Simulation summary

rock salt sodium bromide | B3LYP | volume per atom: 28 Å³/atom [experimental value: volume 26.65 Å³/atom (305 K, diffraction)]
Ag1 K1 Pu1 Se2 Te1 [P2₁/m, monoclinic] | r2SCAN+rVV10 | Te atomic magnetic moment μ(Te): -0.07 μB
Ba3Ce2O5F2 [I4/mmm] | r2SCAN+U shifted to the HSE06 gap | calculated excess of the optical onset over the energy gap: 0.95 eV | direct absorption edge (α = 10 μm⁻¹): 2.72 eV | direct optical absorption coefficient α at λ = 589 nm: 0.11 per μm | ideal PCE at 0.5 μm absorber thickness (direct transitions only): 9.5 %
As1 Ir2 Sb1 Zr2 [Pm, monoclinic] | HSE06 | calculated minimum direct energy gap: 1.45 eV | calculated band gap including spin-orbit coupling: 1.27 eV | calculated minimum direct band gap with spin-orbit coupling: 1.27 eV
Cd2 Mg2 S3 Se1 [P4/mmm, tetragonal] | PBEsol | elastic stiffness c33: 144.1 GPa | elastic stiffness c44: 38.58 GPa | isotropic Poisson ratio (VRH): 0.272 | longitudinal sound velocity vl (polycrystalline): 5.314 km/s | S-wave velocity of the polycrystalline material: 2.974 km/s | elastic Debye temperature θD: 366.8 K
calcium zirconate [I4/mcm, tetragonal] | r2SCAN | principal EFG component Vzz at the Ca site: -4.67 ×10²¹ V/m² | EFG asymmetry (Ca): 0.00 | magnitude of e²qQ/h at the Ca site: 4.61 MHz | highest ν_NQR(Ca): 0.988 MHz | principal EFG component Vzz at the Zr site: -2.30 ×10²¹ V/m² | EFG asymmetry (Zr): 0.00
La2W2C3 [P21/c] | r2SCAN | Drude plasma frequency: 2.03 eV | RMS Fermi velocity: 2.57 ×10⁵ m/s | product of resistivity and mean free path: 32.6 ×10⁻¹⁶ Ω m² | minimum plasma frequency: 1.65 eV | largest intraband plasma frequency: 2.61 eV | figure of merit ρλ along the optimal transport axis: 20.4 ×10⁻¹⁶ Ω m²
Ir3 Mg2 Nb1 [Cmmm, orthorhombic] | r2SCAN | K0: 187 GPa